Calculated properties

Compound	Space group	System	Method	Remark	Volume per atom [Å³/atom]	measured
CaAl2Bi2 intermetallic	R-3m	-	rSCAN	-	30.5	-
Sc7O3N4	R-3m	-	r2SCAN	-	11.2	-
CuAu-ordered CuAlSe2	P-4m2	-	PBEsol	-	21.3	CuAlSe2 (I-42d): volume = 21.54 Å³/atom (diffraction)
ordered InSe0.5S0.5	Pmn21	2 + 2 superlattice	PBEsol	doubtful: it relaxed to a cell whose proportions differ from the given one's by over 8%	24.3	-
Cs4CuAgAs2 (cesium copper silver arsenide)	C2/m	-	PBEsol	-	34.2	-
CdClI	P21/m	+2.4% uniaxial strain along [001]	r²SCAN+D3(BJ)	-	31.8	-
Ca2FeOsO6	P21/c	-	r²SCAN+U	-	11.5	-
NaMnSb (sodium manganese antimonide)	P4/nmm	-	r2SCAN	-	26.4	-
Li3Pa2US6	C2/m	-	r2SCAN	-	20.6	-
ZnNi2O4 (zinc nickel oxide)	I41/a	-	r²SCAN+U	-	9.8	-
NaSc2S3 (sodium scandium sulfide)	P-3m1	-	r2SCAN	-	19.2	-
InAl2Te3 (indium aluminum telluride)	C2/m	-	PET-OMat-S+D3(BJ) (machine-learned potential)	-	31.8	-
Ta2Co intermetallic	I4/mcm	-	PET-OMAD-S (machine-learned potential)	-	15.1	volume = 15.49 Å³/atom (diffraction)
MnBi2O6 (manganese bismuth oxide)	P-31m	-	PET-OMat-S (machine-learned potential)	-	14.0	-
Ta2WFe intermetallic	P4/mmm	-	MACE-MPA-0 (machine-learned potential)	-	15.8	-
MgHfPt2	P4/mmm	-	r2SCAN	-	17.3	-
Cs2Mg(H2P2O7)2·2H2O	P-1	-	r2SCAN	-	12.6	volume = 12.67 Å³/atom (173 K, diffraction)
Y8RhZn2 intermetallic	C2/m	-	r2SCAN	-	26.7	-
γ-diindium triselenide	-	-	r²SCAN+rVV10	-	28.9	volume = 28.22 Å³/atom (diffraction)
Sc2PbS (scandium lead sulfide)	R3m	-	rev-vdW-DF2	-	21.1	-
Ba4ClF7	Pm	-	BLYP+D3	-	21.2	-
MoSe3 (molybdenum triselenide)	P1	-	r²SCAN+rVV10	-	22.6	-
Fe5Co3 intermetallic	C2/m	-	r2SCAN	-	11.5	-
C13H12N2O2	P-1	at 2 GPa	HSE06+D3(BJ)	-	8.2	C13H12N2O2 (P-1) at ambient pressure: volume = 10.06 Å³/atom (298 K, diffraction)